| Crystal | Space group | Method | Remark | Result | measured |
|---|---|---|---|---|---|
| Ba2RuRhGe2 | P-4m2, No. 115 | r2SCAN+rVV10 | metallic, and in good metals electrons carry most of the heat | B/G 1.41; longitudinal wave velocity 2.98 km/s; shear wave velocity 1.80 km/s; mean sound velocity vm 1.99 km/s; characteristic Debye temperature Θ 200 K; minimum lattice thermal conductivity 0.42 W/(m·K) | - |
| ZnNiF4 | C2/c | r2SCAN+U | - | magnetic transition temperature from mean-field theory (MFT) 6.4 K; Weiss constant θ 3.5 K | - |
| Mg5Ga2Bi | I4/mcm, No. 140 | r2SCAN meta-GGA | - | average Bader volume of Mg 8.6 Å^3; average Bader volume of Ga 39.3 Å^3; average Bader volume of Bi 57.4 Å^3 | - |
| P21/m Ir4Si5 (001)/P42/mnm magnesium fluoride (100) | - | r2SCAN+rVV10 | - | closest atomic contact across the interface 1.73 Å; interface dipole Δ 0.44 eV | - |
| Li2PtBr6 | Fm-3m, No. 225 | r2SCAN meta-GGA | - | electron effective mass m* 0.41 m0 | - |
| Li3EuMnN3 | R-3, No. 148 | r2SCAN meta-GGA | - | EFG Vzz (N) -1.13 ×10²¹ V/m²; (Vxx − Vyy)/Vzz at the N site 0.19; unsigned quadrupole coupling constant (QCC) of N 0.558 MHz; highest ν_NQR(N) 0.445 MHz | - |
| TbTmMgS4 | Imma, No. 74 | r2SCAN meta-GGA | - | volume per atom 24.4 A^3/atom | - |
| La6OsO12 | R-3, No. 148 | r2SCAN meta-GGA | - | electron effective mass for density of states calculations 7.4 m0; electron effective density of states (Nc) at 300 K 5.1e+20 cm^-3; energy separation to the next conduction band of the same spin 3.19 eV; energy separation to the opposite-spin conduction band minimum 0.59 eV; hole effective mass 8.9 m0; hole DOS mass mdh 5.6 m0 | - |
| MgRhZn6 | P6/mmm, No. 191 | r2SCAN meta-GGA | - | Rh 4d PDOS per atom integrated over occupied states 8.8; centre of gravity of the occupied Rh 4d states with respect to the Fermi energy -2.58 eV; Zn 3d PDOS per atom integrated over occupied states 10; centre of gravity of the occupied Zn 3d states with respect to the Fermi energy -7.88 eV | - |
| BaAl2O4 | P6322 | DFT-LDA | - | volume per atom 14.4 A^3/atom | volume 14.88 Å³/atom (diffraction) |
| Mo16S31(10-14) surface | R3m, No. 160 | r2SCAN+rVV10 | may be polar | surface formation energy 0.87 J/m² | - |
| HfTa2AlC4 | Pmmm, No. 47 | HSE06 hybrid DFT | - | theoretical bandgap 0.00 eV | - |